Calculations on MnPd₆Sb (P4/mmm) with DFT (r2SCAN) yield an antimony 5p occupation number per atom of 3.0 and an occupied Sb 5p band center relative to the Fermi level of -4.92 eV. Calculations on Y₃LuGaB₃ (Cm) with DFT (PBEsol) yield a bulk modulus K of 77 GPa. Calculations on R-3m RbNdSe2(0001) on Fm-3m Cs2ZrCl6(111) with r2SCAN+rVV10 with HSE06 band edges (remark: 4f levels left out) yield a valence band offset ΔEv (positive if lower in Cs₂ZrCl₆) of 4.08 eV and a conduction band offset ΔEc (positive if lower in Cs₂ZrCl₆) of 1.66 eV. With PBEsol+SOC, we obtain for Pt₂PdFe₉ (P4/mmm) a net magnetization of 2.06 μ_B/atom. With hybrid DFT (HSE06), we obtain for neutral V_{Rh} in Sc₂Rh₆B (Fm3̄m) (simulation box of 36 atoms) a density of electronic states g(E) within roughly 0.4 eV on either side of the Fermi level of 0.551 states/eV per atom. Calculations on In₂GaAsP₂ (Imm2) with DFT (PBEsol) (remark: without LO-TO splitting) yield a highest optical phonon frequency at Γ of 352 cm-1. With DFT (PBEsol), we obtain for BaPb3O4 (I4mm) (on the lattice of SrPb3O4) (remark: doubtful: it relaxed to a cell whose proportions differ from the given one's by over 8%; without LO-TO splitting) a highest optical phonon frequency at Γ of 458 cm-1. Calculations on a crystalline TiAlN₂ gate on amorphous Al₂O₃ with r2SCAN with HSE06 band edges (remark: a learned potential made the glass; doubtful) yield a Schottky barrier to the valence band of 5.285 eV. With DFT (r2SCAN), we obtain for Pd₃BiAs (Immm) a width of the photon-energy range with hyperbolic dispersion of 0.00 eV and a ⟨ε2^inter⟩ (800–2500 nm) of 50. Calculations on LuMn2Si2 (I4/mmm) with hybrid DFT (HSE06) yield a net magnetization of 1.55 μ_B/atom. With DFT (PBEsol), we obtain for Tl_{In} in NbIn (I4/mmm) (site fraction 1/12) a substitution energy E_sub of 0.43 eV. With DFT (r2SCAN), we obtain for BaNd2PdO5 (P4/mbm) a maximum polar-mode LO frequency ωLO of 685 cm-1. With PET-OMat-S (machine-learned potential), we obtain for copper indium disulfide (CuInS₂) (Pna2₁) a bulk modulus K of 64 GPa. Measurements on CuInS2 (I-42d) find a bulk modulus of 75 GPa. With DFT (PBEsol), we obtain for Be2GePbP4 (I-4) an average volume per atom of 18.8 Å^3/atom. Calculations on RbLi₂I₂Br (Pmn2₁) with r2SCAN+rVV10 yield a bulk modulus K of 14 GPa. Calculations on NaRhS₂ (P3̄m1) (under uniaxial strain of +1% in the [112̄0] direction) with DFT (r2SCAN) yield an a-axis length of 3.602 Å, a c-axis lattice parameter of 6.317 Å, a D_calc of 4.417 g/cm³, a mean NN distance of 2.515 Å, a minimum first-shell coordination distance d_min of S of 2.399 Å and a longest S bond length in the first coordination shell of 2.407 Å. Calculations on K₄TiS₄ (P4₂/nmc) with hybrid DFT (HSE06) yield a theoretical band-gap energy of 3.74 eV. Calculations on AgSc(SeO₄)₂ (C2/m) (300 K) with DFT (r2SCAN) yield an isochoric heat capacity per unit volume of 2.10 MJ/(m³ K). Calculations on CaAu₅In₂ (Immm) with DFT (r2SCAN) yield an electric field gradient Vzz at Ca of 2.73 ×10²¹ V/m², a ηQ(Ca) of 0.15, a magnitude of CQ(Ca) of 2.69 MHz, a Ca NQR frequency ν_NQR (highest line) of 0.576 MHz and a ηQ(In) of 1. Calculations on PdAlF6 (C2/m) with rVV10 yield a density of electronic states g(E) within roughly 0.2 eV on either side of the Fermi level of 0.700 states/eV per atom, a GH of 26.46 GPa, an E_VRH of 67.30 GPa and a polycrystalline Poisson's ratio ν (Hill average) of 0.272. Calculations on zirconium(I) bromide (ZrBr) (R3̄m) with r2SCAN+rVV10 yield an interband part of Im ε(ω) at a photon energy of 0.5 eV of 9.8, an interband part of Im ε(ω) at a photon energy of 0.75 eV of 7.7, an interband part of Im ε(ω) at a photon energy of 1 eV of 5.6, an interband part of Im ε(ω) at a photon energy of 1.25 eV of 4.9, an interband part of Im ε(ω) at a photon energy of 1.5 eV of 5.4 and an interband part of Im ε(ω) at a photon energy of 2 eV of 6.3. Calculations on a-Si₀.₆Ba₀.₄O₁.₁₆₄N₀.₂₉₁ with DFT (r2SCAN) (remark: a learned potential made the glass) yield a static relative permittivity εr of 10.917. With DFT (r2SCAN), we obtain for SrAg₂GaAl (P4/nmm) an aluminum 3p occupation number per atom of 2.7 and an occupied Al 3p band center relative to the Fermi level of -2.23 eV. Calculations on Mg₂VO₃ (Immm) with r2SCAN+U yield a net magnetization of 0.00 μ_B/atom. Calculations on In₂Sn₂Bi (I4/mmm) with r2SCAN+rVV10 yield an occupied Sn 5p band center relative to the Fermi level of -3.35 eV, a bismuth 6s occupation number per atom of 1.8, an occupied Bi 6s band center relative to the Fermi level of -10.67 eV, a bismuth 6p occupation number per atom of 3.0 and an occupied Bi 6p band center relative to the Fermi level of -2.79 eV. With hybrid DFT (HSE06), we obtain for a nearest-neighbor V_{Cu}–N_{O} pair in cuprite (dicopper oxide) a binding energy ((N_{O}-V_{Cu})⁻¹ formed from N_{O}⁰ + V_{Cu}⁻¹, positive means attraction) of -0.07 eV. Calculations on Y₂Ni₃RhAs₄ (P4̄m2) with DFT (r2SCAN) yield a DOS(EF) of 0.41 per eV per atom. With DFT (r2SCAN), we obtain for MgBeSi2As4 (I-4) (at 300 K) a phonon thermal conductivity (κph) of 31 W/m-K, a κL (isotopically pure) of 31 W/m-K, a κL at 100 nm grain size of 12 W/m-K, a lattice thermal diffusivity of 18 mm²/s, an isochoric heat capacity per unit volume of 1.69 MJ/(m³ K) and a heat-capacity-weighted anharmonic phonon linewidth as a percentage of frequency of 0.41. With r2SCAN and r2SCAN+rVV10, we obtain for Cs4SrSn3Se9 (R3) (remark: signs depend on the cell's orientation) an ionic contribution to the electro-optic coefficient r33 of 2.62 pm/V, an ionic contribution to the electro-optic coefficient r22 of -1.31 pm/V, an ionic contribution to the electro-optic coefficient r51 of -1.24 pm/V, an ionic contribution to the electro-optic coefficient r13 of -0.37 pm/V, an ionic contribution to the electro-optic coefficient r11 of -0.37 pm/V and an ionic contribution to the electro-optic coefficient r41 of -0.57 pm/V. Calculations on CdSiN2 (I-42d) (at 15 GPa) with BEEF-vdW yield a theoretical band-gap energy of 2.16 eV. Calculations on ordered In₀.₅Al₀.₅P (I4̄2d) with hybrid DFT (HSE06) yield a minimum optical phonon frequency ω_min at the Γ point (imaginary modes negative) of 87.08 cm-1. Calculations on Fe6SnSi (P4/mmm) with DFT (r2SCAN) (remark: doubtful: it relaxed to a cell whose proportions differ from the given one's by over 8%) yield an E_form of -0.03 eV atom⁻¹.